First-principles data

## Al4As3P (P-43m)
WC results
computed E_g: 1.25 eV

## Ga2 In1 P3 (010) surface (Imm2, no. 44), 5.9 Å slab
HSE06@PBE results
computed E_g: 0.81 eV

## ordered Mg0.5Zn0.5O (R-3m, no. 166), +1.6% [1-100] uniaxial strain
optB88-vdW results
computed E_g: 2.69 eV
experiment: Mg0.5Zn0.5O (alloy, P63mc): band gap = 4.5 eV (film)

## O1 Se1 Zr1 (001) surface (P2_13, no. 198), 11.6 Å slab
HSE03 results
computed E_g: 2.13 eV

## ZnSiO3 ilmenite
HSE06 results
computed E_g: 5.97 eV

## Ba2Si (Pnma), on the lattice of Sr2Si
LDA results
computed E_g: 0.00 eV

## As4 Br1 K1 O6 (P6/mmm, no. 191)
HSE06 results
computed E_g: 4.31 eV

## NaCl-type ZnTe
AM05 results
computed E_g: 0.00 eV
experiment: ZnTe (F-43m): band gap = 2.2 eV (approximate)

## H1 O5 V4 (C2, no. 5)
r2SCAN+U results
computed E_g: 0.36 eV

## O1 Zn1 (F-43m, no. 216), under biaxial strain of +1% in the (001) plane
WC results
computed E_g: 0.55 eV
experiment: unstrained O1 Zn1 (zinc blende, F-43m): band gap = 3.27 eV

## Ra3BaPt2 (P3m1)
r2SCAN results
computed E_g: 0.00 eV

## As4 Cd3 Li2 Si1 (P-42m, no. 111), start: r²SCAN
GW (G₀W₀@r2SCAN) results
computed E_g: 0.97 eV

## B2 F2 Fe1 O3 (P2/c, no. 13)
r2SCAN+U results
computed E_g: 3.21 eV

## Ru2 Ta1 Ti1 (P4/mmm, no. 123)
PBE results
computed E_g: 0.00 eV

## As1 P1 V1 (C2/m, no. 12)
r2SCAN results
computed E_g: 0.00 eV

## Ti3CN2 (I4/mmm)
r2SCAN results
computed E_g: 0.00 eV